First-principles data

Within r2SCAN+U, Fe3NbP6O24 in R3 is found to have a volume per atom of 13.6 Å3/atom. sulvanite Cu3NbSe4 in P-43m was studied in HSE06, where its volume per atom equals 23.6 Å3/atom. CsAsP2O8 in P-3 was studied in r2SCAN, where its volume per atom equals 14.6 Å3/atom. Ag3AsS4 in Pmn21 (under an applied pressure of 1 GPa) was studied in r2SCAN, where its volume per atom equals 21.8 Å3/atom. In experiments on Ag3AsS4 (Pmn21) at ambient pressure, the volume is 22.33 Å³/atom (diffraction). Within HSE06, Na2ClBr in P4/mmm is found to have a volume per atom of 24.7 Å3/atom. CGe2Pb2Si3 in C2 was studied in r2SCAN, where its volume per atom equals 21.9 Å3/atom. Cu3Ni2Sc3 in P-62m was studied in PET-OMat-S (machine-learned potential), where its volume per atom equals 15.7 Å3/atom. Within r2SCAN+D3(BJ), SnWS2Se2 in P-6m2 is found to have a volume per atom of 21.6 Å3/atom. In3CoMg2 in P63/mmc was studied in r2SCAN, where its volume per atom equals 20.8 Å3/atom. Within r2SCAN, Pt2Pd4Mg in C2/m is found to have a volume per atom of 15.1 Å3/atom. COS in R3m (+1% (10-10) biaxial strain) was studied in r2SCAN+rVV10, where its volume per atom equals 20.1 Å3/atom. PtGaTaTe5 in P-3m1 was studied in r2SCAN+rVV10, where its volume per atom equals 27.6 Å3/atom.